Calculated properties

| Crystal | Symmetry | Case | Theory | Volume [Å³ per atom] | lab value |
|---|---|---|---|---|---|
| cubic CuSb | Fm-3m | - | PET-OMAD-S (machine-learned potential) | 19.1 | - |
| triclinic C₁₄H₁₅ClN₂O₂S | P-1 | - | r²SCAN+rVV10 | 10.1 | - |
| trigonal MgB₂C₂N₂ | P-3m1 | - | r2SCAN | 6.7 | - |
| monoclinic AuCuGa₂Te₃Se | Cm | - | HISS | 26.9 | - |
| tetragonal Cs₂SnBr₄I₂ | I4/mmm | - | r2SCAN | 40.1 | - |
| Rb3HgZn2F9 | P-3m1 | - | r2SCAN | 15.2 | - |
| tetragonal MgSc₂CSn | P4/mmm | - | MACE-MPA-0 (machine-learned potential) | 17.9 | - |
| rhombohedral TaCo | R-3m | - | r2SCAN | 14.0 | - |
| tetragonal Mo₅Ni₄ | I4/mmm | uniaxial strain ∥ [110]: +2% | PBEsol | 13.1 | - |
| tetragonal Sc₂Ag | I4/mmm | - | r2SCAN | 21.6 | - |
| tetragonal Yb₂AlSbO₆ | I4/m | - | r2SCAN | 11.3 | - |
| YSnF7 | P21 | - | r2SCAN | 14.9 | volume = 14.43 Å³/atom (293 K, diffraction) |